We ran PET-OMat-S (machine-learned potential) on Ga1 Hf2 Sb3 (space group P-4m2, No. 115) and found that its volume per atom is 22.4 Å³ per atom.
When Ca4 Rh1 (space group I41/amd, No. 141) is calculated with r2SCAN, the color coordinate L* is 76, the color coordinate a* is 5, the CIELAB b* is 4 and the CIELAB chroma is 7.
When Al1 Cs1 In1 O4 Rb1 (space group P2/m, No. 10) is calculated with mTASK (remark: doubtful), the hole effective mass (harmonic mean over directions) is 1.122 m_e.
When Ga1 In3 Rh3 (space group R-3m, No. 166) is calculated with r2SCAN, the orbital-resolved DOS at EF for Rh 4d (eV⁻¹ per Rh atom) is 0.87, the orbital-resolved DOS at EF for In 5s (eV⁻¹ per In atom) is 0.035, the orbital-resolved DOS at EF for In 5p (eV⁻¹ per In atom) is 0.25, the orbital-resolved DOS at EF for Ga 4s (eV⁻¹ per Ga atom) is 0.047 and the orbital-resolved DOS at EF for Ga 4p (eV⁻¹ per Ga atom) is 0.27.
When Bi2Cu(SeO3)4 (space group P21/c) is calculated with r2SCAN+U, the electric field gradient (EFG) Vzz at bismuth nuclei is -19.1 ×10²¹ V/m², the asymmetry parameter η of the Bi EFG tensor is 0.33, the Bi NQCC (absolute value) is 195 MHz, the maximum bismuth nuclear quadrupole resonance (NQR) frequency is 32.1 MHz, the electric field gradient (EFG) Vzz at copper nuclei is -12.9 ×10²¹ V/m² and the asymmetry parameter η of the Cu EFG tensor is 0.05.
We ran r2SCAN on In2 Mg2 O5 (space group R3m, No. 160) (-1.5% uniaxial strain parallel to [0001]) (remark: without LO-TO splitting) and found that its highest phonon wavenumber at q = 0 (without LO–TO splitting) is 680 cm^-1.
We ran r2SCAN on Mg1 Mn1 Mo2 N4 (space group P2/c, No. 13) and found that its vib. free energy (50 K) is 77 meV atom⁻¹, its vib. free energy (100 K) is 77 meV atom⁻¹, its vib. free energy (200 K) is 71 meV atom⁻¹, its vib. free energy (298 K) is 59 meV atom⁻¹, its vib. free energy (600 K) is -11 meV atom⁻¹ and its vib. free energy (1000 K) is -158 meV atom⁻¹.
We ran r2SCAN on Hf7 O16 Sr2 (space group R-3, No. 148) and found that its BTE-calculated LTC along the a axis at 300 K using r2SCAN is 5.39 W m⁻¹ K⁻¹, its b-axis κl at T = 300 K obtained by solving the BTE with the r²SCAN functional is 5.39 W m⁻¹ K⁻¹, its lattice thermal conductivity along [001] at 300 K obtained by solving the BTE with r2SCAN force constants is 6.62 W m⁻¹ K⁻¹, its phonon mean free path at which the normalized cumulative κL reaches 0.5 (BTE with r2SCAN, T = 300 K) is 41.8 nm, its isotropic average of the lattice thermal conductivity tensor at 300 K without isotopic disorder (phonon Boltzmann equation, r2SCAN meta-GGA) is 5.80 W m⁻¹ K⁻¹ and its relative weight of four-phonon processes in the scattering of heat-conducting phonons at 300 K (r2SCAN Boltzmann transport) is 5.0 %.
When Pt4 Ta1 V3 (space group Fmm2, No. 42) is calculated with HSE06, the theoretical band gap is 0.00 eV.
When Mo1 Nb2 O9 Sr3 (space group P-3m1, No. 164) is calculated with r2SCAN+U, the local magnetic moment on Nb is -0.16 μB and the local magnetic moment on Mo is 1.51 μB.
We ran r2SCAN on Pt2 Zn1 (space group C2/m, No. 12) and found that its average Pt Bader charge is -0.37 e and its average Zn Bader charge is 0.73 e.
Measurements on Al1 B2 Fe2 (Cmmm) find a volume of 9.28 Å³/atom (diffraction). We ran r2SCAN on Al1 B2 Fe2 (space group P4/mbm, No. 127) and found that its volume per atom is 8.8 Å³ per atom.